{"formula": "tetragonal RbMg4AsP2", "sg": "P4/mmm, #123", "xc": "r2SCAN+rVV10", "energy above hull [meV/atom]": 37, "cohesive energy [eV/atom]": 3.07, "density [g/cm³]": 2.69}
{"formula": "Mn2PdO6", "sg": "C2/m", "case": "at 600 K", "xc": "r2SCAN+U+rVV10", "lattice thermal conductivity (a) [W/(m K)]": 28, "lattice thermal conductivity (b) [W/(m K)]": 70, "lattice thermal conductivity (c) [W/(m K)]": 22}
{"formula": "hexagonal SrAlGe (10-10) surface", "sg": "P-6m2, #187", "case": "terminated by a half layer of Sr, with Ge beneath", "xc": "r2SCAN", "work function [eV]": 2.6}
{"formula": "TiMnIrGe", "sg": "F-43m", "case": "(100) surface, ending in half a plane of MnIr over TiGe, from the bulk band edges", "xc": "r2SCAN", "surface ionization energy [eV]": 3.6}
{"formula": "hexagonal Be3N2", "case": "+1.2% biaxial strain in the (0001) plane", "xc": "RS-DDH", "calculated band gap [eV]": 5.3, "measured": "Be3N2 (Ia-3): band gap = 3.8 eV (film, ellipsometry)"}
{"formula": "trigonal LiTl2IrCl6", "sg": "P-3m1, #164", "xc": "r2SCAN+rVV10", "calculated least direct gap [eV]": 2.26, "calculated band gap with spin-orbit coupling [eV]": 1.93}
{"formula": "triclinic C14H28N2O4", "sg": "P-1, #2", "xc": "r2SCAN+rVV10", "elastic constant (C45) [GPa]": 0.7, "elastic constant (C46) [GPa]": -1.5, "elastic constant (C56) [GPa]": 3.1}
{"formula": "YCoSn", "sg": "C2/m", "xc": "r2SCAN", "remark": "The state that began with all its spins parallel has lost its moments, and lies 5.8 meV per spin above this order in r2SCAN, which is far less than parallel spins do in the model. So its spins don't follow the model, and none of these values can be relied on", "Curie Weiss temperature [K]": -95}
{"formula": "monoclinic SrP2O6", "sg": "P2_1, #4", "xc": "r2SCAN+rVV10", "energy of formation [eV per atom]": -2.8, "measured": "SrP2O6 (phase not stated): formation enthalpy = -587.5 kcal/mol (derived from vapour pressure data, Knudsen effusion)"}
{"formula": "50SiO2–50TeO2 glass (mol%)", "xc": "r2SCAN+rVV10", "remark": "a learned potential made the glass", "harmonic heat capacity (100 K) [J/(g K)]": 0.203, "harmonic heat capacity (150 K) [J/(g K)]": 0.294, "harmonic heat capacity (200 K) [J/(g K)]": 0.366, "harmonic heat capacity (250 K) [J/(g K)]": 0.422, "harmonic heat capacity (300 K) [J/(g K)]": 0.468, "harmonic heat capacity (400 K) [J/(g K)]": 0.532}
{"formula": "Mg2Hg5STe6", "sg": "R3m", "xc": "r2SCAN", "lowest optical phonon at the zone centre (negative if imaginary) [cm⁻¹]": 13.10}
{"formula": "triclinic C9H10N4O", "sg": "P-1, #2", "xc": "r2SCAN+rVV10", "elastic constant (C44) [GPa]": 4.8, "elastic constant (C55) [GPa]": 10.3, "elastic constant (C66) [GPa]": 8.1, "elastic constant (C14) [GPa]": 5.4, "elastic constant (C15) [GPa]": -10.1, "elastic constant (C16) [GPa]": -8.6}
{"formula": "orthorhombic Ca2MgSb2", "sg": "Cmc2_1, #36", "xc": "HSE06+SOC", "undoped Seebeck coefficient (600 K) [μV/K]": -135, "undoped Seebeck coefficient (900 K) [μV/K]": -133}
{"formula": "amorphous SnO2", "case": "Sn vacancy, mean over sites", "xc": "HSE06", "remark": "this method failed its lab check; a learned potential made the glass", "transition level above valence band (-3/-4) [eV]": 2.08, "transition level below conduction band (-3/-4) [eV]": 0.23}
{"formula": "monoclinic Cs2CdBr4", "sg": "P2_1/c, #14", "xc": "r2SCAN+rVV10", "energy of formation [eV per atom]": -1.6}
{"formula": "orthorhombic MnAlCrO4", "sg": "Imma, #74", "case": "at 300 K", "xc": "r2SCAN+U", "frequency below which heat is carried (50%) [cm-1]": 94, "frequency below which heat is carried (90%) [cm-1]": 262}